| compound | symmetry | case | theory | remark | result | observed |
|---|---|---|---|---|---|---|
| NbBa2F8 | Cm, No. 8 | - | r2SCAN | - | ∂Eg/∂p -2.7 meV/GPa; calculated hydrostatic deformation potential of the gap (dE_g/dlnV) 0.14 eV; calculated direct band gap deformation potential ∂Eg,dir/∂ln V 0.18 eV; d(log moment)/d(log volume) 0.00; modulus of hydrostatic compression 51.4 GPa | - |
| ScRbSe4 | P4/nbm, No. 125 | - | r2SCAN+rVV10 shifted to the HSE06 gap | - | calculated absorption threshold measured from the band-gap energy 1.38 eV; E_onset (direct absorption, α = 10/μm) 2.39 eV; direct absorption coefficient at 589 nm 0.012 per μm; maximum theoretical PV efficiency for a 0.5-micrometer-thick absorber (direct absorption only) 4.9 % | - |
| 21H-silicon carbide | P3m1, No. 156 | -1.5% equibiaxial strain in (0001) | PBEsol | without LO-TO splitting | highest Γ-point phonon frequency 967 cm⁻¹ | unstrained SiC (3C (zinc blende), F-43m): highest zone-centre phonon 797.5 cm⁻¹ (292 K, FTIR reflectance) |
| Zn6Cu2Mn | C2/m, No. 12 | - | r2SCAN | - | Drude plasma frequency 5.39 eV; square root of the mean-square Fermi velocity 6.84 ×10⁵ m/s; product of electrical resistivity ρ and carrier mean free path λ 12.6 ×10⁻¹⁶ Ω m²; minimum plasma energy ħω_p 4.46 eV; max. plasma freq. 6.18 eV; best-axis ρλ 9.80 ×10⁻¹⁶ Ω m² | - |